Task: estimate the r²SCAN+rVV10 result for a-TiTaLuOx (Ti:Ta:Lu = 72:21:7) (remark: a learned potential made the glass).
Answer: k_min(300 K) in the Cahill-Pohl model 1.0 W/mK, Cahill-Pohl minimum thermal conductivity at high temperature 1.2 W/mK, longitudinal wave velocity 5.35 km s⁻¹ and transverse sound velocity vt 2.87 km s⁻¹

Q: What does r²SCAN give for LiAgZnSiO4 (Pc)?
A: The cell volume per atom is 11.5 A^3/atom.

Q: What does r²SCAN with HSE06 band edges give for N on O's site in SrAl2GeO6 (C2/c) (site 8f at 0.14 0.21 0.7)?
A: The (0/+1) thermodynamic transition level above the valence band edge is 1.16 eV, the donor ionization energy (0/+1) is 4.46 eV, the acceptor ionization energy (-1/0) is 2.76 eV and the (-1/0) thermodynamic transition level below the conduction band edge is 2.86 eV.

Task: estimate the r²SCAN result for Mn3Sb2 (R-3m).
Answer: cell volume per atom 19.5 A^3/atom

Task: estimate the r²SCAN+rVV10 result for Rb4OF2 (Pbam).
Answer: average Bader volume per Rb atom 26.4 Å^3, average Bader volume per O atom 20.2 Å^3 and average Bader volume per F atom 18.4 Å^3

Task: estimate the PBEsol+DMFT result for half-Heusler ZrRuSb.
Answer: maximum long-time d-shell magnetic moment in the paramagnetic phase 0.134 Bohr magnetons and largest instantaneous d-electron local moment 1.454 Bohr magnetons

Q: What does GGA-PBEsol give for MgGa2SiN4 (Pmn21)?
A: The net magnetic moment μ is 0.00 Bohr magnetons per atom.

Q: What does r²SCAN give for B3As2Sb (Imm2) (+1.2% biaxial strain in the (010) plane)?
A: The cell volume per atom is 15.4 A^3/atom.

Task: estimate the r²SCAN+rVV10 result for LaVSb3 (Pbcm).
Answer: calculated E_gap with SO coupling 0.00 eV
As measured, it has a band gap of 0 eV (metallic, no gap).

Task: estimate the r²SCAN+rVV10 result for Sb(CH3)(N3)2 (P-1).
Answer: energy above hull (E_hull) 461 meV atom⁻¹, energy of cohesion 3.91 eV atom⁻¹, calculated density 2.67 g cm⁻³ and formation energy E_f calculated with spin–orbit coupling (SOC) 0.298 eV atom⁻¹

Task: estimate the r²SCAN+SOC result for holes in KTlO2 (R-3m) (remark: The undoped crystal's own electrons and holes change the coefficient by 10 μV/K or more up to 10¹⁸ per cm³ at 900 K, and the second set's often at heavier doping and lower temperature too. Those values hang on the gap, and on giving electrons and holes the same relaxation time. r2SCAN usually makes a gap too narrow. HSE06 gives these bands a gap of 2.04 eV).
Answer: absolute Seebeck coefficient S(T = 600 K) at doping level N = 1e+18 cm⁻³ 848 μV/K, absolute Seebeck coefficient S(T = 600 K) at doping level N = 1e+19 cm⁻³ 649 μV/K, absolute Seebeck coefficient S(T = 600 K) at doping level N = 1e+20 cm⁻³ 452 μV/K and absolute Seebeck coefficient S(T = 600 K) at doping level N = 1e+21 cm⁻³ 260 μV/K

Task: estimate the r²SCAN result for MnCoNi14 (Amm2).
Answer: spontaneous magnetization 1.05 T and spin polarization ratio at the Fermi level -72 %

Q: What does r²SCAN give for Y3Rh4Sn4 (Immm)?
A: The ρλ figure of merit along the worst transport axis is 52.9 ×10⁻¹⁶ Ω m².

Task: estimate the EAM (force field) result for Ta6CuPd3 (Amm2).
Answer: cell volume per atom 17.0 A^3/atom

Q: What does r²SCAN give for Hf5Ru4In (P4/mmm)?
A: The ρλ figure of merit along the worst transport axis is 28.8 ×10⁻¹⁶ Ω m².

Q: What does r²SCAN give for La2MgZn4Ge3 (P-4m2)?
A: The imaginary part of the interband dielectric function at 0.5 eV is 58, the imaginary part of the interband dielectric function at 0.75 eV is 38, the imaginary part of the interband dielectric function at 1 eV is 36, the imaginary part of the interband dielectric function at 1.25 eV is 29, the imaginary part of the interband dielectric function at 1.5 eV is 24 and the imaginary part of the interband dielectric function at 2 eV is 22.

Q: What does r²SCAN shifted to the HSE06 gap give for LiHgPd2F8 (C2/m)?
A: The optical dielectric constant is 10.1, the index of refraction at 589 nm is 1.56, the Δn(λ → ∞) is 2.912, the birefringence Δn at 589 nm is 0.781 and the direct optical absorption onset E_onset at 1 μm⁻¹ is 0.48 eV.

Q: What does r²SCAN+U give for K5PuO5 (C2/c)?
A: The net magnetic moment μ is 0.27 Bohr magnetons per atom.

Q: What does r²SCAN give for La5AuIn2 (Pbam)?
A: The electron occupation of the 5d subshell per lanthanum atom is 2.2, the mean energy of the filled lanthanum 5d states measured from the Fermi level is -1.45 eV, the electron occupation of the 4f subshell per lanthanum atom is 0.1, the mean energy of the filled lanthanum 4f states measured from the Fermi level is -1.04 eV, the electron occupation of the 5d subshell per gold atom is 9.5 and the mean energy of the filled gold 5d states measured from the Fermi level is -5.03 eV.

Q: What does r²SCAN give for La3CuAu3 (Imm2)?
A: The distance between the nearest copper and gold atoms is 2.52 Å, the shortest Au–Au distance is 2.94 Å, the distance between the nearest lanthanum and copper atoms is 2.98 Å and the distance between the nearest lanthanum and gold atoms is 3.09 Å.

Task: estimate the r²SCAN result for BiCmS3 (Pnma).
Answer: distance between the nearest bismuth and sulfur atoms 2.64 Å and minimum Cm–S interatomic distance 2.72 Å

Task: estimate the r²SCAN result for monoclinic thorium dicarbide.
Answer: ρλ figure of merit along the worst transport axis 27.5 ×10⁻¹⁶ Ω m²

Q: What does r²SCAN+rVV10 give for NaPb2BiCl8 (P2/m)?
A: The E_form is -1.46 eV atom⁻¹.

Q: What does r²SCAN give for YCu2As2O4Se2 (C2/m)?
A: The average Bader volume per Y atom is 12.2 Å^3, the average Bader volume per Cu atom is 13.2 Å^3, the average Bader volume per As atom is 16.8 Å^3, the average Bader volume per O atom is 14.0 Å^3 and the average Bader volume per Se atom is 26.6 Å^3.